| compound | symmetry | case | observed | method | remark | result |
|---|---|---|---|---|---|---|
| monoclinic HfO2 | - | nitrogen-silicon pair (NO–SiHf) | - | DFT (r2SCAN) | some electrons of N_O–Si_Hf(-2) may be the host's own; some electrons of N_O–Si_Hf(-3) may be the host's own | (2−/3−) defect level above the top of the valence band 4.77 eV |
| K2SrI2Cl2 | I4/mmm, tetragonal | - | - | r²SCAN+rVV10 | - | VB1–VB2 splitting 0.00 eV |
| Ru2Ge | P-62m | - | - | PET-OMAD-S (machine-learned potential) | - | lowest q = 0 optical phonon frequency ν_opt (minus sign if imaginary) 69.68 1/cm |
| AgAlO2 | Pna2_1, orthorhombic | germanium replacing aluminum (GeAl), 1 in 8 | undoped AgAlO2 (Pna21): band gap = 2.95 eV (powder) | DFT (PBEsol) | - | calculated largest spacing between adjacent energy levels near the Fermi level 0.561 eV; calculated occupied-unoccupied gap 0.000 eV |
| YGdO3 | Ia-3, cubic | chemically disordered alloy | - | DFT (r2SCAN) | - | average volume per atom 15.3 Å³/atom |
| Cu3Ti2Nb2O12 | C2/m, monoclinic | - | - | DFT (r2SCAN) | - | calculated minimum direct band gap 1.21 eV |
| Sr2PtAg | P21/m | - | - | DFT (r2SCAN) | - | elastic tensor component C46 -1.2 GPa |
| Li3Pb2Lu3Te8 | P2/m, monoclinic | (101) face | - | r²SCAN+rVV10 | - | surface energy γ 0.34 J m⁻² |
| LaCuSe2 | P3m1, trigonal | - | - | r²SCAN+rVV10 | - | selenium 4p band centre (filled states only, valence band top at zero) -2.64 eV |
| 2H-GaP | - | scandium replacing gallium (ScGa), 1 in 18 | - | DFT (r2SCAN) | - | unit cell dimension a 3.865 angstrom; c lattice constant 6.365 angstrom; average bond length at the dopant site (4 nearest neighbors) 2.517 angstrom; volume change per atom 1.656 % |
| C10H14ClN5O4 | P2_1/m, monoclinic | - | - | r²SCAN+rVV10 | - | electron occupation of the 2p subshell per carbon atom 2.5; carbon 2p band centre (filled states only, valence band top at zero) -5.42 eV; electron occupation of the 1s subshell per hydrogen atom 0.6; hydrogen 1s band centre (filled states only, valence band top at zero) -6.58 eV; electron occupation of the 2p subshell per oxygen atom 4.7; oxygen 2p band centre (filled states only, valence band top at zero) -2.89 eV |
| powellite (CaMoO4) | - | Va_Ca migration, ion charge: 2, path: the easiest | - | HSE06 on a learned potential's paths | - | migration energy 1.81 eV |
| Fe3C2 | Cmcm, orthorhombic | - | - | DFT (PBEsol) | - | N(E) within ~0.2 eV of E_F 0.641 states/eV per atom; DOS spin polarization near E_F -54.66 %; max. atomic spin moment m_s 1.622 Bohr magnetons |
| LuGaO3 | P6_3/mmc, hexagonal | - | - | DFT (r2SCAN) | - | conduction-band effective mass 0.35 mₑ |
| Ag5ZnF8 | I-4 | - | - | DFT (r2SCAN) | - | N_v at room temperature 1.1e+20 per cm³; energy separation to the next valence band of the same spin 0.28 eV; ΔE to VB top of opposite spin 0.27 eV |
| CaSiTeO6 | P312, trigonal | - | - | Boltzmann equation in r²SCAN | - | wave-like tunneling fraction of the lattice thermal conductivity at room temperature from the Boltzmann transport equation with r2SCAN 1.30 %; max-to-min anisotropy ratio of the phonon thermal conductivity at room temperature from r²SCAN BTE calculations 2.82; κ_lat along the lowest-conductivity axis (T = 300 K, BTE, r²SCAN) 6.15 W m-1 K-1; mean phonon Γ/ω at room temperature (r2SCAN BTE) 0.86 %; mean κ_lat at room temperature obtained by solving the phonon Boltzmann equation with r2SCAN force constants 13.62 W m-1 K-1; isotropically averaged lattice contribution to the thermal conductivity for a crystallite size of 20 nm at room temperature (DFT, r2SCAN) 4.68 W m-1 K-1 |
| RbTmO2(0001)/InBr(010) heterojunction | - | - | - | r²SCAN+rVV10 with HSE06 band edges | 4f levels left out | VBM of RbTmO2 relative to InBr 0.414 eV; CBM of RbTmO2 relative to InBr 4.22 eV |
| HgTe2O5 | Pbcn, orthorhombic | - | - | DFT (r2SCAN) | - | density 6.36 g cm⁻³; decomposition energy ΔE_d (compound minus competing phases) 50 meV/atom; crystal binding energy relative to isolated atoms 3.27 eV per atom |
| Ruddlesden–Popper Sr3Ti2O7 | I4/mmm | - | - | BEEF-vdW | - | calculated minimum direct band gap 2.21 eV |
| Cs2Hg3Se4 | Ibam | - | - | r²SCAN+rVV10 | - | centroid of the Cs-projected phonon DOS 53 1/cm; centroid of the Hg-projected phonon DOS 64 1/cm; centroid of the Se-projected phonon DOS 124 1/cm |
| BaCu2F8 | C2 | (20-1) surface, ending in F over F and Cu, from the bulk band edges | - | DFT (r2SCAN) | - | surface ionization potential (IP) 8.84 eV |
| Zr2TiInC | P4/mmm | - | - | DFT (r2SCAN) | - | Im ε_inter at ħω = 0.5 eV 28; Im ε_inter at ħω = 0.75 eV 20; Im ε_inter at ħω = 1 eV 15; Im ε_inter at ħω = 1.25 eV 15; Im ε_inter at ħω = 1.5 eV 15; Im ε_inter at ħω = 2 eV 19 |
| SrTe3 | Pnma, orthorhombic | - | - | r²SCAN+rVV10 | - | average Bader volume per Sr atom 21.3 Å^3; average Bader volume per Te atom 42.5 Å^3 |
| U2Ni2In | P4/mbm, tetragonal | - | - | DFT (r2SCAN) | - | average volume per atom 19.7 Å³/atom |
| ScRhGe | P-62m, hexagonal | on the lattice of ScCuGe | - | HISS | - | calculated electronic band gap 0.00 eV |
| Sc3Ru2PdSn3 | P-62m, hexagonal | - | - | DFT (r2SCAN) | - | average imaginary part of the interband relative permittivity (800–2500 nm) 22 |
| hexagonal Pd2Si | - | - | - | AM05 | - | magnetic moment per atom 0.00 μ_B/atom |
| PbBrCl | Pnma | - | - | r²SCAN+rVV10 | - | average Bader volume per Pb atom 23.2 Å^3; average Bader volume per Br atom 32.4 Å^3; average Bader volume per Cl atom 25.7 Å^3 |
| MgPdBe4 | F-43m, cubic | - | - | DFT (r2SCAN) | - | magnetic moment per atom 0.00 μ_B/atom |
| AgGaIBr3 | P1, triclinic | - | - | r²SCAN+rVV10 | - | density-of-states mass of conduction electrons 0.41 mₑ; effective DOS N_c (T = 300 K) 6.7e+18 per cm³; energy separation to the next conduction band 1.52 eV; effective mass (holes) 1.9 mₑ; hole density-of-states effective mass 4.7 mₑ; N_v at room temperature 2.6e+20 per cm³ |
| SbS2 | C2/m, monoclinic | - | - | r²SCAN+D3(BJ) | - | calculated electronic band gap 1.30 eV |
| SrPtRhO6 | P312, trigonal | - | - | DFT (r2SCAN) | - | in-plane (ab) hole effective mass 0.73 mₑ |